crystal & symmetry & system & theory & remark & result & experiment \\
\hline
galena (PbS) & Fm-3m & interstitial H & r²SCAN+rVV10, against HSE06's band edges & - & deepest defect energy level (above the VBM or below the CBM, whichever is closer) 0.12 eV; donor level below the CBM 0.12 eV; defect acceptor level above the valence band edge 0.69 eV; formation energy of H_i⁺ at the VBM 1.17 eV & - \\
orthorhombic Hf$_{3}$Co$_{4}$Ge$_{2}$Si$_{2}$ & Immm, No. 71 & - & r²SCAN & - & Hf-5d N(E$_{F}$) per eV per Hf atom 0.35; Co-3d N(E$_{F}$) per eV per Co atom 0.61; Ge-4s N(E$_{F}$) per eV per Ge atom 0.009; Ge-4p N(E$_{F}$) per eV per Ge atom 0.13; Si-3p N(E$_{F}$) per eV per Si atom 0.17 & - \\
ZnSnSbP & Cc & at 300 K & r²SCAN+rVV10 & - & lattice component of thermal conductivity (κ$_{l}$) 13 W m⁻¹ K⁻¹; isotopically pure κ$_{ph}$ 14 W m⁻¹ K⁻¹; lattice thermal conductivity including grain-boundary scattering (100 nm grains) 5.5 W m⁻¹ K⁻¹; lattice contribution to the thermal diffusivity 9.2 mm²/s; constant-volume heat capacity 1.46 MJ/(m³ K); C$_{v}$-weighted anharmonic phonon linewidth as % of frequency 0.53 & - \\
orthorhombic CaSnO$_{3}$ (100)/rhombohedral LaAlO$_{3}$ (10$\bar{1}$4) interface & - & - & r²SCAN+rVV10 with HSE06 band edges & - & valence band offset E$_{v}$(CaSnO$_{3}$) − E$_{v}$(LaAlO$_{3}$) -0.693 eV; conduction band offset E$_{c}$(CaSnO$_{3}$) − E$_{c}$(LaAlO$_{3}$) -1.73 eV & - \\
pyrite-type ruthenium(IV) sulfide & Pa$\bar{3}$, No. 205 & hole carriers & HSE06+SOC & - & maximum PF/τ at room temperature 57 ×10¹⁰ W/(m K² s); maximum PF/τ at 600 K 77 ×10¹⁰ W/(m K² s); maximum PF/τ at 900 K 81 ×10¹⁰ W/(m K² s) & - \\
trigonal NiAu$_{2}$AgIn & P3m1, No. 156 & - & r²SCAN & - & density of states within about 0.2 eV of the Fermi energy 0.475 states/eV per atom & - \\
monoclinic La$_{5}$AcN$_{6}$ & C2/m, No. 12 & - & r²SCAN & - & formation energy -1.47 eV per atom & - \\
tetragonal V$_{3}$WMo$_{4}$ & P4/mmm, No. 123 & - & r²SCAN & - & 11 component of the elastic stiffness tensor in Voigt notation 373 GPa; 12 component of the elastic stiffness tensor in Voigt notation 224 GPa; 13 component of the elastic stiffness tensor in Voigt notation 160 GPa; 33 component of the elastic stiffness tensor in Voigt notation 445 GPa; 44 component of the elastic stiffness tensor in Voigt notation 72.1 GPa; 66 component of the elastic stiffness tensor in Voigt notation 142 GPa & - \\
monoclinic niobia & C2/m, No. 12 & - & PET-OMAD-S (machine-learned potential) & - & ν$_{H}$ 0.336; longitudinal sound speed in the polycrystalline material 4.981 km/s; transverse wave speed c$_{T}$ in a polycrystalline solid 2.473 km/s; Debye temperature from elastic constants 316.0 K & Nb2O5 (P2/m): Poisson's ratio = 0.32 (polycrystal, 295 K, sonic resonance) \\
orthorhombic CoNiAgIr & Pmm2, No. 25 & under uniaxial strain of -1% in the [010] direction & r²SCAN & - & min. optical phonon freq. at Γ (imag. as negative) 88.74 cm-1 & - \\
rhombohedral InGa$_{3}$P$_{3}$As & R3m, No. 160 & -1% (0001) biaxial strain & MS0 & doubtful: the differences between the cells may be largely numerical noise or rounding & theoretical bandgap energy 0.68 eV & - \\
TlPO3 & P-421c & - & r²SCAN & - & E above hull 0.0 meV per atom; atomisation energy per atom 4.78 eV per atom; theoretical density 5.83 g/cm^3; formation enthalpy with spin-orbit coupling -1.948 eV per atom & - \\
rhombohedral Ga$_{2}$SbP & R3m, No. 160 & - & Boltzmann equation in r²SCAN & without scattering by electrons & r2SCAN Boltzmann-transport lattice thermal conductivity anisotropy (highest/lowest direction) at room temperature 1.17; lowest principal lattice thermal conductivity at room temperature from the phonon Boltzmann equation with r2SCAN force constants 22.61 W m⁻¹ K⁻¹; average lattice thermal conductivity at room temperature (r2SCAN) 25.1 W m⁻¹ K⁻¹ & - \\
Ge/Si$_{1-x}$Ge$_{x}$ (x = 0.5) on Si$_{0.25}$Ge$_{0.75}$(001) & - & - & HSE06+SOC & - & conduction band offset E$_{c}$(Si$_{0.5}$Ge$_{0.5}$) − E$_{c}$(Ge) -0.293 eV; valence band offset E$_{v}$(Ge) − E$_{v}$(Si$_{0.5}$Ge$_{0.5}$) 0.415 eV; theoretical band gap E$_{g}$ of Ge 0.704 eV; theoretical band gap E$_{g}$ of Si$_{0.5}$Ge$_{0.5}$ 0.826 eV & - \\
D03 Fe3Co & Fm-3m & (210) surface & r²SCAN & - & γ$_{surf}$ 2.75 J/m^2 & - \\
Fe2Rh3Pd2 & Cmmm & - & r²SCAN & - & total magnetic moment per atom 0.00 μB/atom & - \\
monoclinic BaAu$_{2}$AlGa & P2$_{1}$/m, No. 11 & (2,2) superlattice & MACE-MPA-0 (machine-learned potential) & - & formation energy -0.60 eV per atom & - \\
Si4Ge3Sn & Cmm2 & - & r²SCAN & - & theoretical bandgap energy 0.30 eV & - \\
glassy silicon-nitrogen-oxygen (40 at.% Si, 40 at.% N and 20 at.% O) & - & Br replacing N (BrN), mean value for the sites sampled & HSE06 & this method failed its lab check in oxides; a learned potential made the glass & charge-state transition level (0/2+) referenced to the VBM 1.20 eV; charge-state transition level (0/2+) under the CBM 3.49 eV & - \\
monoclinic Sr$_{6}$Y$_{2}$Al$_{4}$O$_{15}$ & C2, No. 5 & - & r²SCAN & signs depend on the cell's orientation & piezoelectric coefficient d$_{34}$ 1.4 pC/N; piezoelectric coefficient d$_{36}$ 1.7 pC/N & - \\
rhombohedral RbMnBrCl$_{2}$ & R$\bar{3}$m, No. 166 & - & r²SCAN+U+rVV10 & - & nearest-neighbour bond length d(Mn–Cl) 2.53 Å; nearest-neighbour bond length d(Mn–Br) 2.62 Å; nearest-neighbour bond length d(Rb–Br) 3.63 Å; nearest-neighbour bond length d(Rb–Cl) 3.63 Å & - \\
ScGa on top of GaN (0001) & - & - & r²SCAN with HSE06 band edges & this method failed its lab check & E$_{c}$ − E$_{F}$ at the interface 0.61 eV; E$_{F}$ − E$_{v}$ at the interface 2.55 eV & - \\
tetragonal PdPt$_{6}$Sn & P4/mmm, No. 123 & tin-119 Mössbauer spectra & r²SCAN & - & tin isomer shift referenced to SnO$_{2}$ or CaSnO$_{3}$ 1.10 mm/s; tin quadrupole splitting Δ 0.22 mm/s; principal EFG component V$_{zz}$ at the Sn site -2.63 ×10²¹ V/m²; EFG asymmetry (Sn) 0.00 & - \\
monoclinic C$_{6}$H$_{6}$ClN$_{3}$ & P2$_{1}$/c, No. 14 & - & r²SCAN+rVV10 & - & C 2p electron count per atom (filled states) 2.5; centre of gravity of the occupied C 2p states with respect to the top of the valence band -5.36 eV; H 1s electron count per atom (filled states) 0.6; centre of gravity of the occupied H 1s states with respect to the top of the valence band -6.77 eV; N 2p electron count per atom (filled states) 3.6; centre of gravity of the occupied N 2p states with respect to the top of the valence band -4.97 eV & - \\